NH4ZrF5·H2O [No. 14]
functional: r2SCAN+rVV10
electron mass (along a): 12 m_e

RaSr2Sb2 [No. 164]
functional: r2SCAN+rVV10
electron mass (in the ab plane): 0.61 m_e
electron mass (along c): 0.70 m_e

CsTmBeSe3 [No. 11]
functional: r2SCAN+rVV10
electron mass (along b): 0.25 m_e
electron mass (at 5° from a): 0.95 m_e
electron mass (at 5° from the normal to the ab plane): 2.1 m_e

ScVCl6 [No. 15]
functional: r2SCAN+U+rVV10
electron mass (along b): 5.3 m_e
electron mass (along a): 5.5 m_e

C14H15Cl2N3Zn [No. 2]
functional: r2SCAN+rVV10
electron mass (at 21° from the normal to the bc plane): 3.1 m_e
electron mass (at 21° from b): 14 m_e

Cs3SrPu2O9 [Cm]
functional: DFT-r2SCAN
electron mass (along b): 3.4 m_e
electron mass (along a): 16 m_e

Zn4AsNI2 [No. 82]
functional: DFT-r2SCAN
electron mass (in the ab plane): 0.17 m_e
electron mass (along c): 0.18 m_e

wurtzite zinc telluride
functional: r2SCAN+rVV10
electron mass (in the ab plane): 0.14 m_e
electron mass (along c): 0.11 m_e
measured: ZnTe (F-43m): electron mass 0.13 m_e, electron mass 0.12 m_e (average weighted mass)

Mo3SCl7 [No. 156]
functional: r2SCAN+U+rVV10
electron mass (in the ab plane): 1.2 m_e
electron mass (along c): 42 m_e

MgTiN2 [R-3m]
functional: DFT-r2SCAN
electron mass (in the ab plane): 0.45 m_e
electron mass (along c): 0.58 m_e

EuCdB5O10 [No. 14]
functional: DFT-r2SCAN
electron mass (along b): 16 m_e
electron mass (at 3° from c): 28 m_e

europium fluorochloride [No. 129]
functional: DFT-r2SCAN
electron mass (in the ab plane): 0.55 m_e
electron mass (along c): 1.1 m_e